Formula  Space group  System  experiment  Theory  Result
LiGaO2  Pna21  -  -  phonons at Γ and the response to a field (r2SCAN)  static permittivity, as AMSET was given it 6.6; polar phonon's effective energy 81 meV
Bi4Zn3Ca2  Cmce  -  -  r2SCAN+rVV10  states at the Fermi level per eV per atom of its element (Ca 3d) 0.16; states at the Fermi level per eV per atom of its element (Zn 3d) 0.012; states at the Fermi level per eV per atom of its element (Bi 6s) 0.012; states at the Fermi level per eV per atom of its element (Bi 6p) 0.55
Au4Nb  I4/mmm  -  -  r2SCAN  interband ε2 (3 eV) 15; interband ε2 (5 eV) 5.3
Zr5Bi  P21/m  no spin  -  r2SCAN  volume 23 Å³/atom
Cu4Y3As4O2  I4/mmm  -  -  r2SCAN  field gradient Vzz (Cu) -3.63 ×10²¹ V/m²; field gradient's asymmetry (Cu) 0.30; quadrupole coupling size (Cu) 19.3 MHz; highest NQR line (Cu) 9.81 MHz; field gradient Vzz (O) 0.86 ×10²¹ V/m²; field gradient's asymmetry (O) 0.00
tetragonal Be12Ti  -  -  -  r2SCAN  unscreened plasma energy of free electrons 5.19 eV; least unscreened plasma energy over polarisations 4.41 eV; lowest plasmon 19.42 eV; plasmonic quality −ε1/ε2 at 633 nm 0.04; sunlight absorbed by an opaque piece 43 %; daylight through a 10 nm film 28 %
AlPtCa2O6  P21/c  -  -  r2SCAN  mean on site force constant (Ca) 124 N/m; mean on site force constant (Pt) 728 N/m; mean on site force constant (Al) 224 N/m; mean on site force constant (O) 207 N/m
Al3LaTe6  C2/m  -  -  r2SCAN+rVV10  density 4.97 g/cm³; cohesive energy 3.89 eV/atom
CsV2Br6  C2/m  -  -  r2SCAN+U+rVV10  calculated band gap 0.0 eV
Zn9Ag2Sc3  Immm  -  -  r2SCAN  permittivity at 633 nm (ε1) -11; permittivity at 633 nm (ε2) 19
Ni4GeB  C2/c  -  -  r2SCAN  interband ε2 (0.5 eV) 65; interband ε2 (0.75 eV) 53; interband ε2 (1 eV) 34; interband ε2 (1.25 eV) 29; interband ε2 (1.5 eV) 22; interband ε2 (2 eV) 16
SrY2O4  Cmcm  -  SrY2O4 (Pnma): Debye temperature = 471 K (polycrystal, 99% dense, from elastic constants, from ultrasonic speeds of sound)  r2SCAN  highest phonon frequency 616 cm-1; highest longitudinal phonon frequency at gamma 616 cm-1; mean phonon frequency 287 cm-1; Debye temperature of the mean phonon frequency 551 K; widest phonon gap 0 cm-1; zero point energy 53.5 meV/atom